Calculations on CaMnSn (space group P4/nmm, No. 129) with DFT-r2SCAN yield an electron mass (in the ab plane) of 0.57 m_e and an electron mass (along c) of 0.84 m_e. With DFT-r2SCAN, we obtain for Tb3ReO7 (space group Amm2) (at 300 K) a cubic forces at classical thermal displacements percent of harmonic of 16, a four phonon percent of heat carrying phonons scattering of 12 and a tunnelling percent of conductivity of 18. Calculations on BaSrSn2Bi (space group Imm2, No. 44) with r²SCAN+rVV10 yield a volume of 36.6 Å³/atom. With DFT-HSE06, we obtain for Sr3La2Co4FeO15 (space group P1) a sizes of the largest moments within atomic spheres (Fe) of 3.75 μB, a sizes of the largest moments within atomic spheres (Co) of 2.75 μB and a sizes of the largest moments within atomic spheres (O) of 0.18 μB. With MS-PBEl, we obtain for a neutral native copper interstitial in SrMgCu10 (space group Pmmm, No. 47) (supercell size: 24 atoms, reference: pure elements) (remark: doubtful: it includes the strain energy of another functional's geometry) a formation energy of 0.20 eV. With DFT-r2SCAN, we obtain for Y2Rh3Ge5 (space group Ibam, No. 72) a formation energy of -0.84 eV/atom. Calculations on CdHg5S4Te2 (space group P3m1, No. 156) with DFT-PBEsol yield a lowest optical phonon at the zone centre (negative if imaginary) of 14.48 cm⁻¹. With DFT-PBEsol, we obtain for a (10-10)-oriented surface of Pd5Ni (space group R32, No. 155) (film 8.1 angstroms in thickness) a work function of 4.84 eV. Calculations on Ba3SrMg4F16 (space group Cm, No. 8) with r²SCAN shifted to the HSE06 gap yield a refractive index at long wavelengths of 1.47, an electronic permittivity of 2.16, a refractive index at 589 nm of 1.47, a birefringence at long wavelengths of 0.015, a birefringence at 589 nm of 0.016 and a Abbe number of 100. With DD-RSH-CAM, we obtain for a substitutional lithium impurity at the magnesium site in ordered Mg0.5Cd0.5Te (space group R3m, No. 160) (remark: further charges may be stable) a transition level above valence band (+1/-1) of 0.19 eV and a transition level below conduction band (+1/-1) of 2.58 eV. Calculations on Hf3Ru4Ga (space group R-3m, No. 166) with DFT-r2SCAN yield a colour CIELAB (L*) of 74, a colour CIELAB (a*) of 0.00, a colour CIELAB (b*) of -3 and a colour CIELAB (C*) of 3. With r²SCAN+U, we obtain for a (100)-oriented surface of Ti4CO5 (space group C2/m, No. 12) (outermost layer TiO2, subsurface Ti2CO) a tensile surface stress averaged over directions of -0.5 N/m. With DFT-r2SCAN, we obtain for TbRuB2 (space group Pnma, No. 62) a unscreened plasma energy of free electrons of 2.36 eV, a least unscreened plasma energy over polarisations of 2.20 eV, a lowest plasmon of 19.12 eV, a sunlight absorbed by an opaque piece of 50 %, a daylight through a 10 nm film of 24 % and a width of hyperbolic range of 0.00 eV. Calculations on ScNi5 (space group P6/mmm, No. 191) with DFT-r2SCAN yield a field gradient Vzz (Sc) of 3.95 ×10²¹ V/m², a field gradient's asymmetry (Sc) of 0.00, a quadrupole coupling size (Sc) of 21.0 MHz and a highest NQR line (Sc) of 4.50 MHz. With r²SCAN + spin-orbit coupling, we obtain for Fe2CoSnC (space group Cmmm, No. 65) an orbital moments (spins along b, Fe) of 0.047 μB. Calculations on FeRh8 (space group I4/mmm, No. 139) with DFT-r2SCAN yield a bulk modulus of 263 GPa. With DFT-r2SCAN, we obtain for Mg5Zn (space group Amm2) a states at the Fermi level of 0.33 per eV per atom. With DFT-r2SCAN, we obtain for WPd4Au (space group Pmmm, No. 47) an electrons per atom (filled shells, W 5d) of 4.7, a band centre from the Fermi level (filled shells, W 5d) of -3.12 eV, an electrons per atom (filled shells, Pd 4d) of 9.3, a band centre from the Fermi level (filled shells, Pd 4d) of -3.12 eV, an electrons per atom (filled shells, Au 5d) of 9.7 and a band centre from the Fermi level (filled shells, Au 5d) of -4.25 eV. Calculations on C9H14AgN3O5 (space group P-1, No. 2) with r²SCAN+rVV10 yield a field gradient Vzz (Ag) of -23.9 ×10²¹ V/m² and a field gradient's asymmetry (Ag) of 0.32. With DFT-HSE06, we obtain for a (11-20)-oriented surface of ScZrCu4Ga2 (space group P-6m2, No. 187) (film 8.3 angstroms in thickness) a work function of 4.27 eV. With DFT-r2SCAN, we obtain for TlAgV2O6 (space group C2/c, No. 15) a mean phonon frequency (Tl) of 47 cm-1, a mean phonon frequency (Ag) of 78 cm-1, a mean phonon frequency (V) of 396 cm-1 and a mean phonon frequency (O) of 401 cm-1. Calculations on Cd5O4(OH)2 (space group P-3m1, No. 164) with r²SCAN+rVV10 shifted to the HSE06 gap yield a theoretical onset above band gap of 1.05 eV, an onset of direct absorption at 10 per μm of 3.18 eV, a direct absorption at 589 nm of 0.19 per μm and an efficiency of an ideal solar cell 0.5 μm thick by direct absorption of 10.1 %. With DFT-r2SCAN, we obtain for Cs4KLiGa2F12 (space group R-3m) an electrons per atom (filled shells, Ga 4p) of 0.6, a band centre from the valence band top (filled shells, Ga 4p) of -2.52 eV, an electrons per atom (filled shells, F 2p) of 5.7 and a band centre from the valence band top (filled shells, F 2p) of -0.95 eV. Calculations on HfZrTiPd4As4 (space group Pm) with DFT-r2SCAN yield an elastic constant (C44) of 58.2 GPa, an elastic constant (C55) of 52.9 GPa, an elastic constant (C66) of 69.0 GPa, an elastic constant (C15) of 4.3 GPa, an elastic constant (C25) of -1.7 GPa and an elastic constant (C35) of 5.9 GPa. With DFT-r2SCAN, we obtain for BaIrIn4 (space group Pmma) a width of hyperbolic range of 0.00 eV and a mean interband ε2 from 800 to 2500 nm of 25. With DFT-PBEsol, we obtain for Nb (space group Fd-3m, No. 227) a density of states within about 0.2 eV of the Fermi level of 0.992 states/eV per atom, a Drude plasma energy (mean over directions) of 4.061 eV and a resistivity times mean free path, ρλ (mean over directions) of 12.79 10⁻¹⁶ Ω m². In the lab, Nb (Im-3m) shows a plasma energy of 7.21 eV (from infrared Drude fit, optical) and a product of resistivity and mean free path of 3.72 10⁻¹⁶ Ω m² (the material constant of Mayadas et al.). With r²SCAN+rVV10 with HSE06 band edges, we obtain for an arsenic antisite on the sulfur site in anorpiment (As2S3) (2i site, fractional coordinates 0.5, 0.12, 0.76, growth regime where this defect forms most readily) a formation energy with Fermi level in mid gap of 1.14 eV. With r²SCAN+rVV10, we obtain for C12H28Cs2MgN12O22 (space group P-1, No. 2) an electrons per atom (filled shells, N 2p) of 3.9, a band centre from the valence band top (filled shells, N 2p) of -4.78 eV, an electrons per atom (filled shells, H 1s) of 0.4 and a band centre from the valence band top (filled shells, H 1s) of -6.74 eV. Calculations on Cu12GeV4S16 (space group R3m, No. 160) with DFT-r2SCAN yield a formation energy of -0.61 eV/atom. Calculations on SrCa2CoF8 (space group P2/m) with r²SCAN+U yield a largest spin moment within a sphere of 2.72 μB. With r²SCAN+DMFT at 600 K with a fixed double counting, we obtain for Ti3AlO (space group Cmcm, No. 63) a magnetic ions' share of the states at the poorer edge of the gap by DMFT, taken as 0 if there is no gap or a wide band sets it of 0.00 %. Calculations on LiScBi2O6 (space group R3, No. 146) with DFT-r2SCAN yield a theoretical smallest direct gap of 1.374 eV.